First-principles data

When Ni2PtSi4 in C2/m, no. 12 is calculated with r²SCAN, the mean energy for a set of vacant lattice sites is 1.50 eV. We ran r²SCAN on Nd3Au6Sn5 in Pmmn and found that its D(E_F) with spin-orbit interaction is 0.35 per eV per atom. We ran HSE on BiAuO2 in R-3m, no. 166 and found that its computed minimum direct band gap is 2.92 eV, its computed band gap with SOC is 1.09 eV and its computed smallest same-k valence-to-conduction gap with SOC is 2.36 eV. We ran r²SCAN shifted to the HSE06 gap on BaSrAg2S2F2 in P4mm and found that its n(0) is 2.20, its ion-clamped dielectric constant is 4.82, its index of refraction at 589 nm is 2.33, its birefringence in the long-wavelength limit is 0.022, its birefringence Δn at 589 nm is 0.058 and its direct absorption onset at α = 1 μm⁻¹ is 2.42 eV. When Sr2ZnSbP in Cmc21, no. 36 is calculated with r²SCAN and r²SCAN+rVV10, the largest component of the Pockels tensor is 1.26 pm/V, the (n³r)_max is 34.7 pm/V and the largest n³r divided by the dielectric constant along the field is 2.16 pm/V. When Al2B4As3PSb2 in Cm, no. 8 is calculated with HSE, the ΔE_f is 0.0 eV per atom. We ran TASK on a two-dimensional (2D) nanosheet of γ′-gallium(II) selenide (1 layer) and found that its surface electron affinity χ is 2.9 eV. Experimentally, GaSe (phase not stated) has a surface electron affinity of 3.35 eV. We ran r²SCAN on PdSn4 in P4/nbm, no. 125 and found that its shear modulus is 20.7 GPa, its Young's modulus E is 55.8 GPa, its Poisson's ratio (μ) is 0.35, its volumetric mass density is 7.93 g/cm3, its B is 61.5 GPa and its universal anisotropy index A^U is 0.31. When PdSn4 (Ccce) is measured, the bulk modulus is 89 GPa (powder). When LaPt4Ge12 in Im-3, no. 204 is calculated with r²SCAN, the magnetization M is 0.0 μ_B/atom. We ran r²SCAN on Hf2AuZn2 in P4/mbm, no. 127 and found that its Re ε_r at 633 nm wavelength is 6.0 and its dielectric loss factor ε″ at 633 nm wavelength is 19. We ran r²SCAN on SrCo4In2Ge4 in I-42m, no. 121 and found that its ΔE_hull is 27 meV per atom, its atomization energy per atom is 3.95 eV per atom and its volumetric mass density is 7.67 g/cm3. We ran r²SCAN on Mg3SeS2 in Cc, no. 9 and found that its C11 is 89.9 GPa, its C12 is 42.8 GPa, its C13 is 36.3 GPa, its C22 is 89.8 GPa, its C23 is 36.5 GPa and its C33 is 96.0 GPa. When NaFe2Mo3O12 in P-1, no. 2 is calculated with r²SCAN+U, the B/G ratio is 2.07, the speed of sound (longitudinal) is 4.34 km/s, the transverse acoustic velocity is 2.35 km/s, the mean sound velocity v_m is 2.62 km/s, the Θ_D is 321 K and the minimum lattice thermal conductivity is 0.85 W/m-K. When chalcopyrite copper aluminium diselenide in I-42d, no. 122 is calculated with r²SCAN, the lowest zone-center optical phonon frequency (negative if imaginary) is 64.56 cm-1. When Ca2Ru3O8 in C2/m, no. 12 is calculated with r²SCAN, the ΔE_hull is 35 meV per atom, the atomization energy per atom is 5.36 eV per atom and the volumetric mass density is 5.11 g/cm3. We ran r²SCAN+rVV10 on C3H8ON2 in P21212 and found that its number of electrons in occupied 2p states per N atom is 3.8 and its N 2p-band center vs. VBM (occupied states) is -4.83 eV.